First-principles data

- GeSi3 (P-4m2): r2SCAN meta-GGA (remark: without LO-TO splitting) highest zone-center phonon 494 cm⁻¹; vs experiment: Si0.75Ge0.25 (diamond-type random alloy, Fd-3m): highest zone-centre phonon = 502 cm⁻¹ (film, 300 K, Raman scattering)
- trigonal Ag2 La1 Mg1 Zn2 (No. 164): SevenNet-0 (machine-learned potential) (remark: without LO-TO splitting) highest zone-center phonon 167 cm⁻¹
- orthorhombic Mg1 Ni1 O6 Pt2 (No. 65): r2SCAN+U (remark: without LO-TO splitting) highest zone-center phonon 745 cm⁻¹
- tetragonal Al1 Ca1 Mg1 Pt2 (No. 119): HSE06 hybrid DFT (remark: without LO-TO splitting) highest zone-center phonon 335 cm⁻¹
- tetragonal Mo1 N1 Ti1 (No. 129): PET-MAD-S 1.6 (machine-learned potential) (remark: without LO-TO splitting) highest zone-center phonon 647 cm⁻¹
- tetragonal Ba1 P2 V1 (No. 129): PET-OMat-S (machine-learned potential) (remark: without LO-TO splitting) highest zone-center phonon 445 cm⁻¹
- trigonal O5 Te1 Ti3 (No. 157): r2SCAN+D3(BJ) (remark: without LO-TO splitting) highest zone-center phonon 641 cm⁻¹
- rhombohedral Cd1 Hg3 Se2 Te2 (No. 160): PET-MAD-S 1.6 (machine-learned potential) (remark: without LO-TO splitting) highest zone-center phonon 165 cm⁻¹